Within DFT (r2SCAN), Cu₃Mg₂S₄Te [R3m] (uniaxial [0001] strain of +3%) is found to have a lowest optical phonon at the zone centre (negative if imaginary) of 21.06 cm⁻¹.
Within r²SCAN+U, BaCaVO₉P₂ [P2₁/c] is found to have an elastic constant (C46) of 17.5 GPa.
As measured, SeO2 (P42/mbc) has a formation enthalpy of -230 kJ/mol (298 K). γ-SeO₂ was studied in HSE06+D3, where its formation energy equals -0.65 eV/atom.
SnNi₈ [I4/mmm] (+3% biaxial strain parallel to (001), zero out-of-plane strain) was studied in DFT (PBEsol), where its lowest optical phonon at the zone centre (negative if imaginary) equals 120.6 cm⁻¹.
Within DFT (r2SCAN), CuRhNiNb [I4̄m2] is found to have a states at the Fermi level per eV per atom of its element (Nb 4d) of 0.67, a states at the Fermi level per eV per atom of its element (Ni 3d) of 0.39, a states at the Fermi level per eV per atom of its element (Rh 4d) of 0.34 and a states at the Fermi level per eV per atom of its element (Cu 3d) of 0.14.
Experiment gives WPbO4 (P21/c) a refractive index of 2.27 (raspite, at 589 nm). Experiment gives WPbO4 (I41/a) an electronic permittivity of 4.3 (single crystal, in the basal plane, 293 K, infrared reflectivity oscillator fit). Experiment gives WPbO4 (stolzite, I41/a) a size of the birefringence of 0.08 (at 589 nm). raspite-type WPbO₄ was studied in DFT (r2SCAN), where its electronic permittivity equals 4.71, its ionic permittivity equals 18.2, its refractive index equals 2.17, its birefringence equals 0.052, its reflectance below the gap equals 0.136 and its electronic polarisability equals 12.0 Å³ per formula unit.
Within GFN1-xTB (tight binding), AlGa₂As₂P [Cm] is found to have an energy of mixing from Ga2AlP3 and Ga2AlAs3 in the Cmc21 structure of -20.02 meV/atom.
Ga₃Pd₂RhHf₃ [P6̄] was studied in DFT (r2SCAN), where its interband ε2 (3 eV) equals 16 and its interband ε2 (5 eV) equals 11.
Within DFT (r2SCAN), NaAgMgF4 [Imma] is found to have a distance to the next valence band of 0.08 eV.
InCaN [P4/nmm] was studied in DFT (r2SCAN), where its nearest neighbours (In–N) equals 2.07 Å and its nearest neighbours (Ca–N) equals 2.36 Å.
Measurements on ZnTe0.5S0.5 (alloy) find a band gap of 2.36 eV. ordered ZnTe₀.₅S₀.₅ [Pna2₁] was studied in hybrid DFT (HSE06), where its calculated least direct gap equals 2.79 eV and its calculated band gap with spin-orbit coupling equals 2.61 eV.
CuNi₆Co [P4/mmm] was studied in hybrid DFT (HSE06), where its calculated band gap equals 0.00 eV.
VSnMnCl₆ [P3̄1c] was studied in r²SCAN+U+rVV10 shifted to the HSE06 gap, where its onset of direct absorption at 1 per μm equals 3.41 eV, its calculated onset above band gap equals 0.15 eV, its onset of direct absorption at 10 per μm equals 3.71 eV, its direct absorption at 589 nm equals 0.00 per μm and its efficiency of an ideal solar cell 0.5 μm thick by direct absorption equals 1.6 %.
NpSnBr5 [P21/m] was studied in r²SCAN+rVV10, where its sizes of spin moments (with spin-orbit coupling, Np) equals 3.59 μB and its net spin moment (with spin-orbit coupling) equals 3.88 μB per formula unit.
BiNaRb₂Br₆ [P2₁/c] was studied in r²SCAN+rVV10, where its field gradient Vzz (Rb) equals -1.18 ×10²¹ V/m², its field gradient's asymmetry (Rb) equals 0.54, its quadrupole coupling size (Rb) equals 3.82 MHz, its highest NQR line (Rb) equals 2.00 MHz, its field gradient Vzz (Na) equals 0.153 ×10²¹ V/m² and its field gradient's asymmetry (Na) equals 0.77.
Within DFT (r2SCAN), WV₈Ta₃ [P3m1] is found to have an elastic constant (C11) of 336 GPa, an elastic constant (C12) of 158 GPa, an elastic constant (C13) of 172 GPa, an elastic constant (C33) of 311 GPa, an elastic constant (C44) of 73.6 GPa and an elastic constant (C14) of -1.4 GPa.
A Si interstitial (Siᵢ) in MgLi₂Si [P4̄3m] was studied in r²SCAN with HSE06 band edges (remark: further charges may be stable), where its transition level above valence band (+1/0) equals 0.13 eV and its transition level below conduction band (+1/0) equals 0.37 eV.
Within DFT (r2SCAN), PtPdB [Pmn2₁] is found to have a calculated band gap of 0.00 eV.
Within DFT (r2SCAN), IrNiP [Pnma] is found to have a shear modulus of 63 GPa and a Young's modulus of 163 GPa.
Within DFT (r2SCAN), Zn₂Mo₃N [P4₁32] is found to have a highest phonon frequency of 597 cm-1, a mean phonon frequency of 234 cm-1, a Debye temperature of the mean phonon frequency of 448 K, a widest phonon gap of 235 cm-1, a zero point energy of 43.4 meV/atom and an isochoric specific heat at 298 K of 0.304 J/(g K).
Within DFT (r2SCAN), Fe₂Cu₂Sr₃O₅S₂(101) surface [I4/mmm] (half a layer of Sr termination above O) is found to have a surface energy of 1.00 J/m2.
AlInScY [F4̄3m] was studied in DFT (r2SCAN), where its volume equals 22.9 Å³/atom.
Cd4MgBeS2Se4 [Cm] was studied in PET-OMat-S (machine-learned potential), where its formation energy equals -0.74 eV/atom.
Within HSEsol, Sn₃Co₄Hf₈Sb [Cm] is found to have a calculated band gap of 0.00 eV.
In the lab, VLaO4 (P21/c) shows a highest zone-centre phonon of 874.1 cm⁻¹ (monoclinic monazite, powder, 300 K, Raman spectroscopy). monoclinic VLaO₄ was studied in r²SCAN0 (remark: without LO-TO splitting), where its highest zone-center phonon frequency equals 939 cm-1.
The (11-20) surface of KIrF6 [R-3m] (11.4 Å film) was studied in HISS, where its calculated band gap equals 2.56 eV.
AgPSe₃F₆ [C2/m] was studied in r²SCAN+rVV10, where its hole mass (normal to the ab plane) equals 1.8 m_e, its hole mass (along b) equals 5.2 m_e and its hole mass (along a) equals 5.2 m_e.
Within DFT (r2SCAN), YMgNi2 [Amm2] is found to have a plasma frequency of 3.51 eV, a rms Fermi velocity of 3.82 ×10⁵ m/s, a resistivity times mean free path of 16.6 ×10⁻¹⁶ Ω m², a lowest plasma frequency of 2.51 eV, a highest plasma frequency of 3.99 eV and a resistivity times mean free path along best axis of 12.0 ×10⁻¹⁶ Ω m².
In2Ti3S6 [P-1] was studied in hybrid DFT (HSE06), where its sizes of the largest moments within atomic spheres (Ti) equals 0.63 μB.
Within r²SCAN+rVV10, Pu₂NpTl₂S₆ [C2/m] is found to have a calculated least direct gap of 0.60 eV.
Within DFT (PBEsol), CsHS [P2₁/m] is found to have a lowest optical phonon at the zone centre (negative if imaginary) of 14.36 cm⁻¹, a mean electronic relative permittivity of 2.985 and a long-wavelength refractive index (mean over directions) of 1.728.
amorphous Fe66B29C5 was studied in DFT (r2SCAN) (remark: a learned potential made the glass; this method failed its lab check), where its vibrational thermal conductivity at 300 K equals 0.87 W/(m K).